Crystal; Space group; System; Method; Remark; Result; measured
Sc6Pt5In; Cmmm; -; r2SCAN; -; "L* value 70; CIELAB a* (+ red, − green) 7; CIELAB b* (+ yellow, − blue) 19; metric chroma C*_ab 20"; -
monoclinic RuLa2LiO6; P21/c; +2.4% (001) biaxial strain; WC; -; largest local magnetic moment (spin contribution) 1.803 μB; unstrained RuLa2LiO6 (P21/c): ordered moment = 2.2 μB (for Ru, give or take 0.2, by neutron diffraction)
monoclinic Mn2LiF6; C2; -; r²SCAN+U; -; V/N 12.0 Å³ per atom; -
tetragonal Au5Hf3; P4/mmm; -; BEEF-vdW; -; V/N 19.2 Å³ per atom; -
trigonal LaF3 (lanthanum fluoride); P-3c1; (0001) facet, terminated by 3 F, with F beneath; r2SCAN; -; surface energy 0.57 J/m2; -
CuInHfTe3; Cmcm; -; r²SCAN+rVV10; "has imaginary modes; without LO-TO splitting"; highest Γ-point phonon frequency 180 cm⁻¹; -
orthorhombic Sb2S3 (antimony trisulfide); Pmn21; -; rVV10; -; V/N 29.9 Å³ per atom; Sb2S3 (Pnma): volume = 24.30 Å³/atom (diffraction)
tetragonal AlAuAt4; I-4; -; r²SCAN+rVV10; -; heat of formation -0.27 eV/atom; -
Al2AsSb; I-42d; Ga substituting for Al, 1 in 20; PBEsol; -; ΔE_sub 0.15 eV; -
La3Mg2Pd3; P63/mcm; -; r2SCAN; -; "electric field gradient asymmetry η at the palladium nucleus 0.12; magnitude of C_Q(Pd) 196 MHz; Pd NQR frequency ν_NQR (highest line) 58.7 MHz"; -
monoclinic V3TiO9; C2/m; -; HSE06; -; "calculated minimum direct band gap 1.81 eV; volumetric mass density 3.68 g cm⁻³; formation energy with respect to competing phases 65 meV per atom"; -
tetragonal NaFrBr2; P4/nmm; -; r²SCAN+rVV10 shifted to the HSE06 gap; -; "long-wavelength refractive index 1.67; high-frequency relative permittivity 2.78; refractive index n (λ = 589 nm) 1.69; zero-frequency electronic birefringence Δn(0) 0.004; 589 nm birefringence 0.005; constringence 36"; -
tetragonal Pd4Zr3Sb2As2; I-42m; -; HSE06; -; heat of formation -0.93 eV/atom; -
orthorhombic Ru2YGe3; Cmcm; -; r2SCAN; -; "real dielectric function ε_1(633 nm) 5.7; dielectric loss factor ε″ at 633 nm wavelength 16"; -
monoclinic Au5Mn2; C2/m; -; r2SCAN; -; "L* value 82; CIELAB a* (+ red, − green) 1; CIELAB b* (+ yellow, − blue) 3; metric chroma C*_ab 3"; -
rhombohedral SnAu2As; R-3m; -; r2SCAN; -; "As 4s orbital occupancy per atom 1.9; arsenic 4s band centre (filled states only, Fermi level at zero) -10.89 eV; As 4p orbital occupancy per atom 3.6; arsenic 4p band centre (filled states only, Fermi level at zero) -3.53 eV"; -